Calculations on Ge–Te–Se glass (30 at.% Ge, 34 at.% Te and 36 at.% Se) with r2SCAN+rVV10 (remark: a learned potential made the glass; this method failed its lab check; its conductivities tend to be low) yield an AF thermal conductivity at 100 K of 0.120 W/m·K, an AF thermal conductivity at 150 K of 0.126 W/m·K, an AF thermal conductivity at 200 K of 0.129 W/m·K, an AF thermal conductivity at 250 K of 0.130 W/m·K, an AF thermal conductivity at 400 K of 0.131 W/m·K and an AF thermal conductivity at 500 K of 0.132 W/m·K.

With PBEsol, we obtain for a (001) thin film of CoCr<sub>3</sub> (~8 Å slab cut parallel to {110} of the cubic parent structure, with Ni occupying the outermost Co sites) (remark: doubtful) an E<sub>vac</sub> − E<sub>F</sub> of 4.92 eV.

In the lab, C28H16N2 (C2/c) shows a volume of 10.38 Å³/atom (190 K, diffraction). Calculations on C<sub>28</sub>H<sub>16</sub>N<sub>2</sub> [C2/c] with LDA yield an average volume per atom of 9.3 Å³/atom.

With r²SCAN, we obtain for Ga<sub>5</sub>La<sub>2</sub>Rh<sub>3</sub> [Ibam] a bulk modulus B<sub>0</sub> of 116 GPa.

Calculations on MnO<sub>6</sub>SnZn<sub>2</sub> [Pc] with r2SCAN+U+rVV10 yield a largest atomic magnetic moment of 2.64 μB, a saturation magnetization of 0.00 T and a ferromagnetic stabilization energy relative to the lowest competing magnetic order of -2 meV per magnetic atom.

Calculations on aluminum germanium zirconium oxide glass (Ge/(Al+Ge+Zr) = 0.27, Zr/(Al+Ge+Zr) = 0.11) with r2SCAN with HSE06's shift (remark: a learned potential made the glass) yield a calculated optical band gap (Tauc) of 5.18 eV and a refractive index n at λ = 633 nm of 1.776.

With r²SCAN, we obtain for F<sub>7</sub>Lu<sub>2</sub>Tl [Cmmm] an effective mass of electrons of 1.00 m_0.

With r2SCAN+rVV10, we obtain for AgAlP<sub>2</sub>Se<sub>6</sub> [C2] an effective mass of electrons of 0.27 m_0.

With r²SCAN, we obtain for AlCo<sub>2</sub>Sc<sub>3</sub> [P4/mmm] an elastic stiffness C11 of 165 GPa, an elastic stiffness C12 of 53.9 GPa, an elastic stiffness C13 of 60.7 GPa, an elastic stiffness C33 of 146 GPa, an elastic stiffness C44 of 74.0 GPa and an elastic stiffness C66 of 79.0 GPa.

Calculations on a vacancy on the O sublattice (v<sub>O</sub>) in F<sub>2</sub>NaO<sub>2</sub>V [P2<sub>1</sub>] (site at 0.22 0.04 0.56, multiplicity 2, Wyckoff letter a) with HSE06 (remark: further charges may be stable) yield a (+2/+1) CTL above the VBM of 2.45 eV and a (+2/+1) CTL below the CBM of 1.41 eV.

Calculations on Ir<sub>2</sub>Y<sub>5</sub> [C2/c] with r²SCAN yield an elastic stiffness C44 of 36.0 GPa, an elastic stiffness C55 of 33.4 GPa, an elastic stiffness C66 of 13.5 GPa, an elastic stiffness C15 of 1.1 GPa, an elastic stiffness C25 of -4.4 GPa and an elastic stiffness C35 of -1.8 GPa.

Calculations on a neutral vacancy on the Ti sublattice (V<sub>Ti</sub>) in 413 MAX phase AlN<sub>3</sub>Ti<sub>4</sub> (4f site at (1/3, 2/3, 0.05), Ti-rich limit) with r²SCAN yield a formation energy E<sub>f</sub> of 3.56 eV.

Calculations on an As atom occupying a Sb lattice site (As<sub>Sb</sub>) in KSb [P2<sub>1</sub>/c] (4e site at (0.32, 0.6, 0.29), most favorable growth conditions for the defect) with r2SCAN+rVV10 with HSE06 band edges yield a formation energy in the +2 charge state with the Fermi level at the valence band maximum of 0.90 eV, a formation energy in the 0 charge state with the Fermi level at the valence band maximum of 0.02 eV and a formation energy in the -2 charge state with the Fermi level at the valence band maximum of 3.19 eV.

Calculations on C<sub>2</sub>Hf<sub>4</sub>Sb [Cmcm] with r²SCAN yield an absorption cross section per particle volume (C<sub>abs</sub>/V) for a small sphere immersed in water, 400 to 700 nm of 14 μm²/μm³ and an absorption cross section per particle volume (C<sub>abs</sub>/V) for a small sphere immersed in water, 700 to 1350 nm of 5.5 μm²/μm³.

Calculations on a Mn atom occupying an Au lattice site (Mn<sub>Au</sub>) in auricupride (AuCu<sub>3</sub>) (on 1 of 8 sublattice sites) with r²SCAN yield a unit-cell edge length a of 3.728 Å, a ⟨d<sub>NN</sub>⟩ (dopant site, 12-fold coordination) of 2.603 Å and an atomic volume change ΔΩ/Ω<sub>0</sub> of -0.667 %.

Calculations on BiCa<sub>2</sub>Sn [P4/mmm] with r2SCAN+rVV10 yield a bare conduction-electron plasma energy E<sub>p</sub> of 6.34 eV, a lowest unscreened intraband plasma energy over electric-field directions of 2.99 eV, a lowest plasmon frequency of 11.27 eV, a plasmonic figure of merit −ε′/ε″ at 633 nm of 0.46, a solar absorptivity of the opaque material of 37 % and a VLT (10 nm film) of 53 %.